Computed values

[hybrid DFT (HSE06)] NaI·2H2O [P-1]: theoretical lowest direct bandgap = 4.96 eV
[hybrid DFT (HSE06)] 2H-CuAlO2: theoretical lowest direct bandgap = 3.93 eV
[hybrid DFT (HSE06)] RbCaSb [P6_3/mmc, No. 194]: theoretical lowest direct bandgap = 1.41 eV
[r²SCAN0] YGaF6 [Fm-3m, No. 225]: theoretical lowest direct bandgap = 10.41 eV, crystal density = 3.44 g/cm^3, formation energy ΔE_cp relative to the most competing phases = 40 meV atom⁻¹
[r²SCAN+U] Li7V2F11 [C2/m, No. 12]: theoretical lowest direct bandgap = 3.57 eV
[hybrid DFT (HSE06)] PbHgO2 [C2/c, No. 15]: theoretical lowest direct bandgap = 2.71 eV
[hybrid DFT (HSE06)] CrSiSe3 [R-3, No. 148]: theoretical lowest direct bandgap = 2.37 eV
[hybrid DFT (HSE06)] YZnPO [R-3m, No. 166]: theoretical lowest direct bandgap = 1.64 eV
[hybrid DFT (HSE06)] KBaBi [P-62m, No. 189]: theoretical lowest direct bandgap = 0.78 eV
[hybrid DFT (HSE06)] ScSBr [Cmcm]: theoretical lowest direct bandgap = 3.28 eV
[hybrid DFT (HSE06)] LiCuZrS3 [Cmc2_1, No. 36]: theoretical lowest direct bandgap = 1.42 eV
[hybrid DFT (HSE06)] Zn2GaSbSe2 [P3m1, No. 156]: theoretical lowest direct bandgap = 0.84 eV
[HSEsol] Mg2PoTe [I-42d, No. 122]: theoretical lowest direct bandgap = 2.46 eV, crystal density = 4.62 g/cm^3, formation energy ΔE_cp relative to the most competing phases = 4 meV atom⁻¹
[r²SCAN+rVV10] KTlO [P21/m]: theoretical lowest direct bandgap = 2.14 eV
[hybrid DFT (HSE06)] CaAsN [Pnma, No. 62]: theoretical lowest direct bandgap = 1.01 eV
[hybrid DFT (HSE06)] Sr2CdO2Cl2 [C2/m, No. 12]: theoretical lowest direct bandgap = 5.05 eV
[hybrid DFT (HSE06)] LiAlSe2 [I-42d, No. 122]: theoretical lowest direct bandgap = 3.97 eV; vs observed: LiAlSe2 (Pna21): band gap = 3.6 eV (powder, optical band gap)
[hybrid DFT (HSE06)] post-perovskite NaMgF3: theoretical lowest direct bandgap = 9.36 eV
[r²SCANh] Cu3Al2Te4I [I-4m2]: theoretical lowest direct bandgap = 1.73 eV, crystal density = 5.34 g/cm^3, formation energy ΔE_cp relative to the most competing phases = 17 meV atom⁻¹
[hybrid DFT (HSE06)] AgSbSe2 [R-3m, No. 166]: theoretical lowest direct bandgap = 0.93 eV
[HSE06+D3] IrPSe [Pca2_1, No. 29]: theoretical lowest direct bandgap = 2.98 eV, crystal density = 10.61 g/cm^3, formation energy ΔE_cp relative to the most competing phases = -183 meV atom⁻¹; vs observed: IrPSe (pyrite-type derivative): density = 10.3 g/cm³ (298 K, ordered, X-ray density)
[DFT-PBE] NaCaSb [Pnma, No. 62]: theoretical lowest direct bandgap = 1.20 eV
[hybrid DFT (HSE06)] cubic perovskite KTaO3: theoretical lowest direct bandgap = 4.23 eV; vs observed: smallest direct gap = 4.35 eV (single crystal, spectroscopic ellipsometry)
[hybrid DFT (HSE06)] Ag3AsSe3 [R3c]: theoretical lowest direct bandgap = 1.80 eV
[hybrid DFT (HSE06)] BeO [Pnnm, No. 58]: theoretical lowest direct bandgap = 9.41 eV; vs observed: BeO (P63mc): band gap = 10.6 eV
[hybrid DFT (HSE06)] Ag3SCl [R3, No. 146]: theoretical lowest direct bandgap = 1.95 eV
[hybrid DFT (HSE06)] Li2GeSe3 [Cmc2_1, No. 36]: theoretical lowest direct bandgap = 1.47 eV
[hybrid DFT (HSE06)] half-Heusler ScPdSb [F-43m]: theoretical lowest direct bandgap = 1.42 eV
[hybrid DFT (HSE06)] Ba2SnTe3 [Imm2]: theoretical lowest direct bandgap = 2.43 eV
[hybrid DFT (HSE06)] BaCaLu2F10 [I4/mmm]: theoretical lowest direct bandgap = 9.05 eV
[HSE06+D3] InBr [Cmcm, No. 63]: theoretical lowest direct bandgap = 1.61 eV, crystal density = 5.27 g/cm^3; vs observed: smallest direct gap = 2.33 eV (2 K, polarised reflection), density = 4.96 g/cm³ (orthorhombic, 298 K)
[hybrid DFT (HSE06)] AlBN2 [I-42d, No. 122]: theoretical lowest direct bandgap = 4.17 eV